First-principles data

formula; space group; system; method; atomic volume [Å³ per atom]; experiment
SnPo; Pnma; -; vdW-DF-cx; 32.6; -
trigonal barium antimonate; P3̄1m; +1.6% biaxial strain in the (0001) plane; DFT (PBEsol); 16.2; unstrained BaSb2O6 (P-31m): volume 15.59 Å³/atom (294 K, diffraction)
NdZnSbO; P4/nmm; -; DFT (PBE); 21.2; -
hexagonal potassium magnesium carbonate; P6₃mc; -; r2SCAN+rVV10; 12.2; -
rhombohedral Li₄ZnAs₂; R3m; -; r2SCAN+rVV10; 15.3; -
orthorhombic LaCoNiAl₅; Imm2; -; DFT (r2SCAN); 17.0; -
orthorhombic NaCuO; Cmcm; -; hybrid DFT (HSE06); 17.0; NaCuO (I4/m): volume 15.31 Å³/atom (diffraction)
CsKAu; Pnma; -; DFT (r2SCAN); 43.3; -
magnesium aluminate spinel; -; -2% uniaxial strain along [001]; rigid-ion Morse (force field); 9.4; unstrained MgAl2O4 (Fd-3m): volume 9.45 Å³/atom (diffraction)
tetragonal WTiC; I4̄m2; -; DFT (PBEsol); 12.6; -
monoclinic CoNiPt₄; C2/m; -; DFT (r2SCAN); 14.1; -
orthorhombic LaLuS₃; Cmcm; -; r2SCAN+rVV10; 23.3; -